## alpha-tantalum hemicarbide (P-3m1)
r2SCAN+rVV10 results
shear modulus: 152 GPa
Young's modulus: 385 GPa

## K2Na(NH2)3 (P42/m)
r2SCAN results
vibrational free energy (50 K): 165 meV/atom
vibrational free energy (100 K): 162 meV/atom
vibrational free energy (200 K): 152 meV/atom
vibrational free energy (298 K): 134 meV/atom
vibrational free energy (600 K): 49 meV/atom
vibrational free energy (1000 K): -108 meV/atom

## Y2Te3S2 (Cmcm)
r2SCAN results
shear modulus: 21 GPa
Young's modulus: 53 GPa

## Ta2O5 (111) covered by InNbO4 (010)
r2SCAN+rVV10 results
work of separation: 1.08 J/m²
shortest distance across: 2.07 Å
interface dipole: -0.263 eV

## In3Ti2La (P4/mmm)
PBEsol results
remark: doubtful: the cell is unstable against strain in DFT
elastic constant C11: 52.95 GPa
elastic constant C12: 103.9 GPa
elastic constant C13: 65.20 GPa
elastic constant C33: 104.7 GPa
elastic constant C44: 56.20 GPa

## YMoO3 (Pnma)
r2SCAN+U results
percent change of axes for 1 percent of volume (a): 0.13
percent change of axes for 1 percent of volume (b): 0.50
percent change of axes for 1 percent of volume (c): 0.37

## ZrRhPdAu (Pmmm)
rev-vdW-DF2 results
formation energy: -0.75 eV/atom

## magnesium metavanadate (C2/m)
PET-OMAD-S (machine-learned potential) results
bulk modulus: 41 GPa

## BaB2S4 (R-3c), (10-14) surface, ending in S over Ba, from the bulk band edges
HSE06 results
surface electron affinity: 2.82 eV

## ZnPt3Ca3 (Cmcm)
r2SCAN results
width of hyperbolic range: 0.00 eV
mean interband ε2 from 800 to 2500 nm: 29

## CrPd14Sn (P4/mmm)
r2SCAN results
remark: metallic, and in good metals electrons carry most of the heat
bulk over shear modulus: 3.74
longitudinal sound speed: 4.59 km/s
transverse sound speed: 2.04 km/s
mean sound speed: 2.30 km/s
Debye temperature: 276 K
minimum lattice thermal conductivity: 0.79 W/(m K)

## Mn2ThGe2 (I4/mmm)
r2SCAN results
volume: 18.9 Å³/atom

## Sb in place of Si at the interface of C54-TiSi2(311) on Si(111), 0.43×10¹⁴ per cm²
r2SCAN results
remark: an idealized interface; this method failed its lab check
shift of the electron barrier (doped less clean): -0.03 eV

## HgMnF2 (C2/m), +2% biaxial strain parallel to (001)
PBEsol results
lattice constant a: 15.41 Å
lattice constant b: 3.366 Å
lattice constant c: 5.880 Å
density: 6.459 g/cm³
mean distance to the nearest neighbour: 2.452 Å
shortest distance from Hg to its first shell of neighbours: 3.366 Å

## Pt2Ta2HfS10 (C2/m), +3% biaxial strain parallel to (001)
rev-vdW-DF2 results
volume: 20.5 Å³/atom

## Zn2BeMnO4 (I-42m), uniaxial strain ∥ [110]: -2.4%
r2SCAN results
lowest optical phonon at the zone centre (negative if imaginary): 139.1 cm⁻¹

## Ag2GeS3 (100) covered by AlInP2 (100) [zincblende (110)]
r2SCAN+rVV10 results
work of separation: 0.666 J/m²
shortest distance across: 2.16 Å
interface dipole: 0.273 eV

## PuBaF6 (Fm-3m)
r2SCAN shifted to the HSE06 gap results
onset of direct absorption at 10 per μm: 7.75 eV
direct absorption at 589 nm: 0.00 per μm
efficiency of an ideal solar cell 0.5 μm thick by direct absorption: 0.0 %

## Ag5Na3F8 (R-3m)
HSE06 results
calculated least direct gap: 1.88 eV
calculated band gap with spin-orbit coupling: 1.84 eV

## ZnLa3Si3 (Imm2)
r2SCAN, from the optical spectrum results
plasma energy of the free electrons: 1.81 eV

## manganese tungstate (C2/c)
HSE06 results
sizes of the largest moments within atomic spheres (Mn): 4.21 μB
experimental value: MnWO4 (P2/c): ordered moment = 4.6 μB (for Mn, at a low temperature, by neutron powder diffraction, on a polycrystal)

## Cu2CoY8 (C2/m)
r2SCAN results
mean Bader basin volume (Y): 21.8 Å³
mean Bader basin volume (Co): 39.6 Å³
mean Bader basin volume (Cu): 35.3 Å³

## Zr2Fe3W (R-3m)
PET-OMat-S (machine-learned potential) results
bulk modulus: 159 GPa

## NiCoZr2 (P-1)
r2SCAN results
mean Bader charge (Zr): 1.40 e
mean Bader charge (Co): -1.42 e
mean Bader charge (Ni): -1.37 e